Simulation summary

Task: estimate the MEAM (force field) result for B2 CuPd (space group Pm-3m) (at 20 GPa).
Answer: volume 12 Å³ per atom
In experiments on CuPd (Pm-3m) at ambient pressure, the volume is 13.34 Å³/atom (diffraction).

Q: What does r2SCAN give for ZrP (space group Fm-3m)?
A: The net moment is 0.0 μB per atom.

Task: estimate the HSE06 result for tetragonal H4Mg2Ni (space group I-42m).
Answer: theoretical band gap 0.6 eV
In the lab, H4Mg2Ni (low-temperature monoclinic, C2/c) shows a band gap of 1.68 eV (powder, resistivity and reflection).

Q: What does Boltzmann equation in PET-MAD (on a structure that the potential relaxed and DFT didn't) give for trigonal As2CaCd2 (space group P-3m1) (temperature: 300, grain: 50)?
A: The free path beyond which half of the heat is carried at 300 K by the Boltzmann equation in a learned potential is 33.6 nm and the mean lattice thermal conductivity in grains of 50 nm at 300 K by the Boltzmann equation in a learned potential is 1.4 W/(m K).

Q: What does PBEsol give for orthorhombic Ga4La2NiPd (space group Amm2) (+1% uniaxial strain along [010], other dimensions held)?
A: The mean distance to the nearest neighbour is 2.635 Å, the shortest distance from La to its first shell of neighbours is 3.207 Å and the longest distance from La to its first shell of neighbours is 3.424 Å.

Q: What does PBEsol give for orthorhombic PbSr (space group Cmcm)?
A: The density is 6.913 g/cm³, the mean distance to the nearest neighbour is 3.262 Å, the lattice constant a is 5.037 Å, the lattice constant b is 12.19 Å, the lattice constant c is 4.613 Å and the mean distance from the Pb site to its 2 nearest neighbours is 3.092 Å.
Measurements on it find a = 5.018, b = 12.23, c = 4.648 Å (diffraction, on the paper's own axes).

Task: estimate the optB86b-vdW result for α-Zr.
Answer: lowest optical phonon at the zone centre (negative if imaginary) 71.92 cm⁻¹

Task: estimate the PBEsol result for hexagonal AlC2Nb (space group P-6m2).
Answer: density 5.635 g/cm³, mean distance to the nearest neighbour 2.175 Å, lattice constant a 3.087 Å, lattice constant c 5.139 Å and mean distance from the Al site to its 6 nearest neighbours 2.152 Å

Q: What does PBEsol give for tetragonal Ga2Pd2Sr (space group I4/mmm) (wavelength: 633, thickness: 10)?
A: The least plasma energy over polarisations is 5.46 eV, the reflectance at 633 nm is 74 %, the plasmonic quality −ε1/ε2 at 633 nm is 1.42, the lightness L* is 84, the redness a* is 2 and the yellowness b* is 19.

Task: estimate the r2SCAN+rVV10 result for hexagonal BiRhTh (space group P63mc).
Answer: energy of formation -0.8 eV per atom

Q: What does G0W0 with the Bethe-Salpeter equation (from r2SCAN) give for CsCaAs (space group P4/nmm) (remark: estimated for the indirect exciton, with the direct one at 2.41 eV)?
A: The theoretical optical gap by G0W0 and the Bethe-Salpeter equation is 2.22 eV.

Task: estimate the PBEsol result for Pt (space group Fm-3m) (+1.5% biaxial strain in the (001) plane).
Answer: resistivity from phonons at 300 K (in the basal plane) 8.581 μΩ cm, resistivity from phonons at 300 K (along c) 8.848 μΩ cm, electron-phonon coupling constant λ 0.583 and electrons' mean free path at 300 K 5.557 nm
In the lab, unstrained Pt (Fm-3m) shows a resistivity of 10 μΩ cm (293 K, wire) and an electron–phonon coupling constant of 0.6 (empirical, from tunnelling, Tc and specific heat). In the lab, unstrained Pt (fcc, Fm-3m) shows a resistivity of 11 μΩ cm (293 K).

Q: What does r2SCAN give for tetragonal Al2LaZn2 (space group I4/mmm)?
A: The volume is 20 Å³ per atom.
As measured, it has a volume of 20.29 Å³/atom (diffraction).

Q: What does r2SCAN give for orthorhombic CsI3 (space group Pnma)?
A: The reflectance at 58.4 nm by TDDFT is 4.3 %, the reflectance at 30.4 nm by TDDFT is 0.08 %, the depth of absorption at 58.4 nm by TDDFT is 19.9 nm, the depth of absorption at 30.4 nm by TDDFT is 214.0 nm and the depth of absorption at 30.4 nm over that at 58.4 nm is 10.8.

Q: What does r2SCAN+rVV10 give for rhombohedral Al2B2O7Sr (space group R-3c)?
A: The net moment is 0.0 μB per atom.

Task: estimate the vdW-DF3-opt2 result for orthorhombic Bi3Cl4O4Sm (space group Pmm2).
Answer: energy of formation -1.9 eV per atom

Task: estimate the r2SCAN result for WNiIr2 (space group P4/mmm).
Answer: density 18.98 g/cm³, cohesive energy 6.85 eV/atom and states at Fermi level 0.86 per eV per atom

Task: estimate the r2SCAN+rVV10 result for rhombohedral Mn2O3 (space group R-3).
Answer: net moment 0.0 μB per atom

Q: What does LDA give for orthorhombic MoRe3 (space group Pmm2)?
A: The theoretical band gap is 0.0 eV.

Q: What does revPBE give for the point defect As(Si) (next to 3 C) in rhombohedral CSi3 (space group R3m) (1 in 21) (remark: doubtful: it includes the strain energy of another functional's geometry)?
A: The substitution energy is 1.1 eV.

Q: What does PBE give for monoclinic Br4CrCs (space group C2/c)?
A: The energy of formation is -1.1 eV per atom.

Q: What does r2SCAN give for LiTiON (space group Pmmn)?
A: The volume is 11 Å³ per atom.

Task: estimate the r2SCAN result for VSe (space group P63/mmc) (remark: not the ground state).
Answer: density of states within about 0.2 eV of the Fermi level 0.088 states/eV per atom, spin polarisation near the Fermi level 29.53 % and largest spin moment on one atom 2.582 μB

Task: estimate the r2SCAN result for cubic BaCs2O6Xe (space group Fm-3m).
Answer: shear modulus 33.2 GPa and Young's modulus 85.4 GPa

Task: estimate the PBEsol result for MgZnO2 (space group P3m1) (-2% biaxial strain in the (10-10) plane).
Answer: lowest optical phonon at the zone centre (negative if imaginary) 78.72 cm⁻¹, mean electronic relative permittivity 4.103 and long-wavelength refractive index (mean over directions) 2.026

Task: estimate the r2SCAN+rVV10 result for PbBi2O6 (space group P312).
Answer: density 9.02 g/cm³ and cohesive energy 3.89 eV/atom

Q: What does r2SCAN give for cubic InLiSb (space group F-43m) (wavelength: 250, thickness: 10)?
A: The least plasma energy over polarisations is 5.23 eV, the energy of the lowest plasmon is 12.73 eV, the reflectance at 250 nm is 64 %, the plasmonic quality −ε1/ε2 at 250 nm is 1.18, the lightness L* is 76 and the redness a* is -15.

Q: What does r2SCAN give for tetragonal Be2Lu2O7Si (space group P-421m)?
A: The volume is 10 Å³ per atom.

Q: What does r2SCAN+U give for triclinic Li5Mn3O8 (space group P1)?
A: The volume is 8 Å³ per atom.

Task: estimate the PET-OMAD-S (machine-learned potential) result for tetragonal AlLiTe2 (space group I-42d).
Answer: volume 29 Å³ per atom

Task: estimate the LAK result for rhombohedral AlAsBN (space group R3m) (+0.8% biaxial strain in the (10-10) plane).
Answer: theoretical smallest direct gap 1.210 eV

Task: estimate the SevenNet-l3i5 (machine-learned potential) result for AgPdMn2As2 (space group P-4m2) (remark: not the ground state).
Answer: lowest optical phonon at the zone centre (negative if imaginary) 34.51 cm⁻¹